Boltzmann equation in the hybrid HSE06, with Y's mass set to 30 run on pyrochlore Ge2O7Y2, temperature: 300, mass of: Y, mass: 30.0 finished: direction-averaged lattice thermal conductivity κ_lat at 300 K from the HSE06 phonon BTE with one element's atomic mass altered = 7.72 W m-1 K-1, κL along the highest-κL direction with one element's mass modified (BTE, HSE06, 300 K) = 7.72 W m-1 K-1, smallest principal value of the HSE06 BTE lattice thermal conductivity tensor at 300 K with the mass of one element artificially altered = 7.72 W m-1 K-1, κph along the most conductive direction divided by κph along the least conductive at 300 K (Peierls–Boltzmann equation, HSE06, one element's mass artificially changed) = 1.00, average isotopically pure lattice thermal conductivity at 300 K (BTE, HSE06, atomic mass of one element changed) = 7.79 W m-1 K-1, average fractional linewidth Γ/ω at T = 300 K from the HSE06 phonon BTE with a fictitious mass for one atomic species = 2.33 %
r2SCAN+U run on CdCoO4Sn in Imma finished: valence-band separation Ev1 − Ev2 within the VBM spin channel = 0.00 eV
MACE-MPA-0 (machine-learned potential) run on MgPt5 in Cmmm (remark: without LO-TO splitting) finished: ω_max(Γ) = 267 1/cm
rev-vdW-DF2 run on rock-salt CTa in Fm-3m, -1.2% biaxial strain in the (111) plane finished: volume = 10.8 Å³/atom; vs experiment: unstrained CTa (Fm-3m): volume 11.04 Å³/atom (diffraction)